Simulation summary

tetragonal TiSn$_{2}$O$_{4}$ (space group P4$_{2}$/mbc), Nb at the Ti position (Nb$_{\mathrm{Ti}}$) by r²SCAN with HSE06 band edges -> zero-phonon transition energy for hole capture by the q = 0 defect 1.35 eV, structural relaxation energy after a defect of charge 0 captures a hole 0.76 eV, mean phonon energy ħω for hole capture at q = 0 68 meV, S (Huang–Rhys, lower bound) for h⁺ capture at q = 0 11.2
monoclinic BaPtAs$_{2}$ (space group P2/m) by DFT-HSE06 -> ΔE$_{f}$ -1.01 eV atom⁻¹
tetragonal Pd$_{9}$PtBi$_{2}$ (space group P4/mmm) by DFT-r2SCAN -> spectral reflectance R(λ) at 450 nm 63 %, spectral reflectance R(λ) at 550 nm 66 %, spectral reflectance R(λ) at 633 nm 64 %, spectral reflectance R(λ) at 650 nm 64 %
Pt3AuO6 (space group Cmmm) by DFT-r2SCAN -> spectral reflectance R(λ) at 450 nm 36 %, spectral reflectance R(λ) at 550 nm 33 %, spectral reflectance R(λ) at 633 nm 42 %, spectral reflectance R(λ) at 650 nm 41 %
cubic Cs$_{3}$TaS$_{4}$ (space group I$\bar{4}$3m) by DFT (LDA) (remark: without LO-TO splitting) -> maximum zone-center phonon frequency (no LO-TO splitting) 429 1/cm
orthorhombic TaSi$_{2}$ (space group Cmcm) by RPA@r²SCAN -> ΔE$_{f}$ -0.22 eV atom⁻¹ [experiment: TaSi2 (P6222): formation enthalpy = -28 kcal/mol, or -0.405 eV/atom (298 K)]
monoclinic NiInO$_{3}$ (space group Cc) by r²SCAN+U -> average volume per atom 11.2 Å^3/atom
hexagonal Zr$_{2}$Fe$_{3}$Sn (space group P6$_{3}$/mmc) by DFT-r2SCAN -> Fe–Fe nearest-neighbor distance 2.42 Å, minimum iron–tin bond distance d$_{min}$ 2.67 Å, minimum zirconium–iron bond distance d$_{min}$ 3.02 Å
orthorhombic Rb$_{2}$NiSb$_{2}$ (space group Cmcm) by r²SCAN+rVV10 -> ΔE$_{f}$ -0.42 eV atom⁻¹
LaAl$_{0.25}$Sc$_{0.75}$O$_{3}$/BaHf$_{0.5}$Ti$_{0.5}$O$_{3}$ (substrate: BaHf$_{0.5}$Ti$_{0.5}$O$_{3}$(001)) by a dielectric-dependent hybrid+SOC -> E$_{v}$(LaAl$_{0.25}$Sc$_{0.75}$O$_{3}$) - E$_{v}$(BaHf$_{0.5}$Ti$_{0.5}$O$_{3}$) 0.0386 eV, theoretical energy gap of LaAl$_{0.25}$Sc$_{0.75}$O$_{3}$ 6.19 eV, theoretical energy gap of BaHf$_{0.5}$Ti$_{0.5}$O$_{3}$ 4.22 eV
orthorhombic Sr$_{2}$CaTi$_{3}$O$_{9}$ (space group Fmm2) by DFT-r2SCAN -> average volume per atom 11.7 Å^3/atom
orthorhombic AuZn (space group Pmma) by PBEsol+D3(BJ) (remark: doubtful) -> average volume per atom 14.8 Å^3/atom [experiment: AuZn (Pm-3m): volume = 15.48 Å³/atom (diffraction)]
rhombohedral NaLi$_{2}$NpBr$_{6}$ (space group R3) by r²SCAN+rVV10 -> minimum lithium–bromine bond distance d$_{min}$ 2.67 Å, minimum sodium–bromine bond distance d$_{min}$ 2.88 Å, minimum neptunium–bromine bond distance d$_{min}$ 2.88 Å
tetragonal CaRh$_{4}$As$_{3}$ (space group P4/mmm) by DFT-r2SCAN -> interband ε$_{2}$ at 3 eV 11, interband ε$_{2}$ at 5 eV 7.2
tetragonal V$_{2}$CoNi (space group P4/mmm) by r²SCAN+SOC -> magnetocrystalline anisotropy energy per unit volume 0.22 MJ/m³, MCA energy 0.064 meV per magnetic atom
monoclinic Hf$_{2}$Mo$_{2}$C$_{3}$ (space group C2/m) by DFT-r2SCAN -> absorption cross section per unit volume of a small sphere in water from 400 to 700 nm 12 μm²/μm³, absorption cross section per unit volume of a small sphere in water from 700 to 1350 nm 5.7 μm²/μm³